Computed values

tetragonal Sr₂MgO₂Cl₂ (I4/mmm), carriers: both; full matrix elements in PBEsol, on HSE06's bands; μn computed using full matrix elements: 39 cm²/Vs; hole mobility calculated with full matrix elements: 4 cm²/Vs
CsRb4Cl5 (Pmmn); r2SCAN+rVV10; volume: 37.2 Å³/atom
rhombohedral VWCP (R3m); PET-MAD-S 1.6 (machine-learned potential); lowest zone-center optical phonon frequency (negative if imaginary): 211.5 1/cm
tetragonal Na₂BeSiSe₄ (I4̄2m); r2SCAN; volume: 21.5 Å³/atom
triclinic Hf(AsO₄)Cl (P1̄); r2SCAN; ΔHf: -2.26 eV atom⁻¹
trigonal InAl₂Sb₃ (P3m1); PBEsol; lowest zone-center optical phonon frequency (negative if imaginary): 35.96 1/cm; Tr(κL)/3 at 300 K: 13.06 W m⁻¹ K⁻¹; 300 K lattice thermal conductivity (LTC) transverse to the c axis: 14.90 W m⁻¹ K⁻¹; lattice contribution to the c-axis thermal conductivity at 300 K: 9.374 W m⁻¹ K⁻¹; Tr(κL)/3 at 300 K with zero isotopic mass variance: 13.19 W m⁻¹ K⁻¹
tetragonal HgHI (P4/nmm); r2SCAN+D4; ρ_calc: 5.74 g/cc; energy relative to the most stable decomposition products: 145 meV/atom
orthorhombic NaClO₄ (C222₁); PBE; volume: 15.4 Å³/atom [expt.: NaClO4 (Cmcm): volume 13.58 Å³/atom (diffraction)]
cubic KClO₄ (F4̄3m); PBE; total magnetic moment per atom: 0.00 μB/atom
wurtz-stannite Cu₂MnSiS₄; r2SCAN; ΔHf: -0.71 eV atom⁻¹
tetragonal Mn₃GeN₄ (I4̄2m); r2SCAN; ΔHf: -0.39 eV atom⁻¹
orthorhombic BiFeO₄ (P2₁2₁2); r2SCAN+U; largest local moment: 3.94 Bohr magnetons; spontaneous magnetization: 0.00 T; energy by which FM order is favored over the best competing order: -114 meV per magnetic atom